1. KNaSn2I6 in R3: hybrid DFT (HSE06) calculated minimum direct band gap 1.90 eV
2. tetragonal LiRhH8 in I-4, No. 82: r2SCAN+D4 average volume per atom 8 Å^3/atom
3. Ni2In-type MnNiGe: DFT (r2SCAN) average volume per atom 13 Å^3/atom
4. monoclinic Fe3Se2S4 in P21/c, No. 14: DFT (r2SCAN) D_calc 5.78 g/cm3, E_hull (compound itself excluded from the hull) 28 meV per atom, cohesive energy of the solid 3.85 eV atom⁻¹
5. ilmenite-type CuVO3 in R-3, No. 148, gap: HSE06, wavelength: 589, thickness: 500: r2SCAN with independent particles and HSE06's gap, at long wavelengths index of refraction n(λ → ∞) at the independent-particle level 3.74, long-wavelength birefringence in the independent-particle approximation 0.290
6. ZrBe5 in P6/mmm: DFT (PBEsol) relative temperature coefficient of the electron-phonon resistivity, d(ln ρ)/dT, at 300 K 0.44 % per K
7. monoclinic BeB10C4 in C2, No. 5: DFT (r2SCAN) D_calc 2.59 g/cm3, E_hull (compound itself excluded from the hull) 131 meV per atom, cohesive energy of the solid 6.42 eV atom⁻¹
8. orthorhombic Fe2CoCu (110) surface in Pmmm, No. 47, 6.2 Å slab: DFT (PBE) E_vac − EF 4.8 eV
9. tetragonal Ba2MgCl6 in I4/mmm, No. 139: r2SCAN+rVV10 D_calc 3.64 g/cm3, cohesive energy of the solid 4.28 eV atom⁻¹
10. delafossite CuGaO2 in R-3m: evGW0 calculated VBM–CBM gap 2.2 eV [experiment: band gap = 2.55 eV (powder, optical absorption)]
11. hexagonal molybdenum monophosphide in P-6m2, No. 187, P = 4 GPa: DFT (PBEsol) (V − V0)/V0 -1.641 %
12. hexagonal BaIr2Zn3 in P6/mmm, No. 191: DFT (r2SCAN) shear modulus μ 41 GPa, Young's modulus of elasticity 108 GPa